Experiment gives GeS2 (P21/c) a formation enthalpy of -125 kJ/mol (at 298 K, by fluorine bomb calorimetry).
Q: What does r²SCAN give for GeS$_2$ in I$\bar{4}$2d, No. 122?
A: The energy of formation is -0.39 eV/atom.

Task: estimate the HSE06 result for BiSc$_3$O$_6$ in Ia$\bar{3}$, No. 206.
Answer: calculated least direct gap 3.08 eV, calculated band gap with spin-orbit coupling 2.87 eV, density 5.59 g/cm³ and energy above competing phases 97 meV/atom

Task: estimate the DSH result for CdZn$_4$S$_3$Se$_2$ in R3m, No. 160 (on the lattice of MgZn4S3Se2).
Answer: calculated smallest direct gap 2.909 eV

Task: estimate the r²SCAN+U result for Li$_3$Cr$_2$VO$_6$ in C2/m, No. 12 (remark: the magnetic order is undecided).
Answer: net moment 0.33 μB/atom

Q: What does r²SCAN give for Mg$_3$Ni$_5$Pt in P6$_3$22, No. 182?
A: The shear modulus is 60 GPa and the Young's modulus is 159 GPa.

Q: What does PET-MAD-S 1.6+D3(BJ) (machine-learned potential) give for C5H5F3GaN in P21/c?
A: The volume is 10.3 Å³/atom.

Task: estimate the r²SCAN with HSE06 band edges result for In$_3$GaN$_4$ in Cm, No. 8.
Answer: p type limit above valence band 0.49 eV and n type limit below conduction band -2.31 eV

Q: What does r²SCAN+rVV10 with HSE06 band edges give for interstitial hydrogen ($\mathrm{H_{i}}$) in 2H-MoSe$_2$ (remark: The perfect crystal gains by a distortion that a defect or a carrier set off in another calculation, so it is probably unstable at 0 K, and these numbers are for the undistorted form)?
A: The zero phonon line (hole capture at charge 0) is 0.99 eV, the relaxation energy (hole capture at charge 0) is 0.14 eV, the mean phonon energy (hole capture at charge 0) is 28 meV, the lower bound on the Huang Rhys factor (hole capture at charge 0) is 4.9, the classical barrier to nonradiative capture (hole capture at charge 0) is 1.31 eV and the emission peak if radiative (hole capture at charge 0) is 0.85 eV.